TiSiC$_2$ (P3m1), +2.25% uniaxial deformation along [11$\bar{2}$0]
functional: LDA
remark: doubtful: the k-points may have missed a band edge, or a crossing of bands
calculated energy gap: 1.07 eV

NbSiAs (P4/nmm), (001) biaxial strain, ε = -3.6%
functional: LDA
calculated energy gap: 0.00 eV
experiment: unstrained NbSiAs (PbFCl type, P4/nmm): band gap = 0 eV (a metal, no gap)

B3 ZnO, +2.4% (001) biaxial strain, out-of-plane dimension fixed
functional: GW (G0W0@LDA)
calculated energy gap: 1.95 eV
experiment: unstrained ZnO (zinc blende, F-43m): band gap = 3.27 eV

TaYBa$_2$O$_6$ (I4/m)
functional: HSE06 with spin-orbit coupling
calculated energy gap: 5.02 eV
experiment: TaYBa2O6 (Fm-3m): band gap = 4.6 eV (powder, diffuse reflectance)

monoclinic ZnAs$_2$
functional: HSE06
calculated energy gap: 0.90 eV
experiment: band gap = 0.92 eV

Cs2SiF6 (Fm-3m)
functional: HSE06@PBE
calculated energy gap: 9.41 eV

Zn$_3$PoBr$_4$ (P1)
functional: DD-r2SCANH with spin-orbit coupling
calculated energy gap: 3.60 eV

Cd$_3$SrO$_4$ (Cmmm)
functional: GW (G0W0@r2SCAN)
calculated energy gap: 1.38 eV

zinc-blende GaAs (F-43m), -3% biaxial strain in the (111) plane
functional: HSE06@PBE
calculated energy gap: 1.28 eV
experiment: unstrained GaAs (cubic, F-43m): band gap = 1.4 eV (298 K)

Ag$_2$Ba$_3$Ge$_2$Te (R$\bar{3}$m)
functional: PBEsol
calculated energy gap: 0.00 eV

CoTaN2 (P63/mmc)
functional: r²SCAN
calculated energy gap: 0.00 eV

ordered Ga$_{0.75}$Al$_{0.25}$P$_{0.75}$As$_{0.25}$ (Cm), +3% (010) biaxial strain, out-of-plane dimension fixed
functional: GLLB-SC
calculated energy gap: 1.91 eV

Zn$_2$PCl (P3m1), +3% (0001) biaxial strain, out-of-plane dimension fixed
functional: PBEsol+D3(BJ)
calculated energy gap: 0.00 eV

GaAlPbO$_4$ (Cc)
functional: r²SCAN
calculated energy gap: 4.19 eV

zinc blende AlAs (F$\bar{4}$3m), (110) biaxial strain, ε = -0.8%
functional: PBE+D4
calculated energy gap: 1.34 eV
experiment: unstrained AlAs (F-43m): band gap = 2.2 eV (298 K)

Y2Se2S (Cmcm)
functional: HSE06
calculated energy gap: 1.27 eV

NbVCO (P3m1)
functional: PBE
calculated energy gap: 0.00 eV

MgCd2Se3 (P3m1)
functional: HSE06@PBE
calculated energy gap: 1.87 eV

AlScYN$_3$ (P3m1), (0001) biaxial strain, ε = -1%
functional: HSEsol
calculated energy gap: 1.22 eV

Li3AlH6 (R-3), +3% uniaxial strain along [0001], other dimensions held
functional: MS2
calculated energy gap: 4.04 eV

LuTeBr (Pmmn)
functional: HSE06
calculated energy gap: 1.89 eV

Ag$_2$Se (P6$_2$22)
functional: HSE06
calculated energy gap: 0.00 eV
experiment: Ag2Se (P212121): band gap = 0.07 eV (approximate)

ordered Ga$_{0.25}$Al$_{0.75}$N (P3m1)
functional: HSE06@PBE
calculated energy gap: 4.51 eV
experiment: Ga0.25Al0.75N (alloy, wurtzite, P63mc): band gap = 5.25 eV (film, 300 K, deep-UV photoluminescence)

chalcopyrite BeCN$_2$ (I$\bar{4}$2d)
functional: HSE06
calculated energy gap: 5.17 eV

SnIn$_2$ZnN$_4$ (I$\bar{4}$2m)
functional: HSE06 with spin-orbit coupling
calculated energy gap: 0.80 eV

cuprite Cu$_2$O
functional: HSE06
calculated energy gap: 2.06 eV
experiment: band gap = 2.2 eV (direct)

BiSbSe$_2$Te, 2D sheet
functional: HSEsol
calculated energy gap: 1.30 eV

K$_2$Ge$_2$O$_3$ (I2$_1$3), start: HSE06
functional: GW (G0W0@HSE06)
calculated energy gap: 3.66 eV

Al$_8$Co$_4$Sc (I4/mmm), (110) biaxial strain, ε = -0.8%
functional: PBEsol
calculated energy gap: 0.00 eV

SbIF2 (Cm)
functional: HSE06
calculated energy gap: 3.47 eV

MgO (Fm$\bar{3}$m), +2% (111) biaxial strain, out-of-plane dimension fixed
functional: GW (G0W0@PBE)
calculated energy gap: 6.59 eV
experiment: unstrained MgO (Fm-3m): band gap = 7.8 eV (direct)

NO$_2$ClF$_2$ (P2/m)
functional: HSE06
calculated energy gap: 3.55 eV